Calculated properties

1. orthorhombic Sn$_{4}$SF$_{6}$ [Cmc2$_{1}$]: r2SCAN + SOC r2SCAN gap with SOC 2.60 eV
2. CaZnOSe [Pca21]: r2SCAN + SOC r2SCAN gap with SOC 2.45 eV
3. NaB3O5 [Pna21]: r2SCAN + SOC r2SCAN gap with SOC 6.82 eV
4. orthorhombic InSbSe$_{3}$ [Pnma]: r2SCAN + SOC r2SCAN gap with SOC 1.22 eV [lab value: band gap 0.92 eV (optical measurement)]
5. Ag2S [P4/nmm]: r2SCAN + SOC r2SCAN gap with SOC 0.35 eV [lab value: Ag2S (P21/c): band gap 1.1 eV (approximate value)]
6. tetragonal KSbBr$_{6}$ [P4$_{2}$/m]: r2SCAN + SOC r2SCAN gap with SOC 1.33 eV
7. monoclinic Ba$_{2}$UO$_{2}$(PO$_{4}$)$_{2}$ [C2/m]: r2SCAN + SOC r2SCAN gap with SOC 2.35 eV
8. hexagonal LiCa$_{2}$Zn$_{2}$P$_{3}$ [P6$_{3}$/mmc]: r2SCAN + SOC r2SCAN gap with SOC 1.12 eV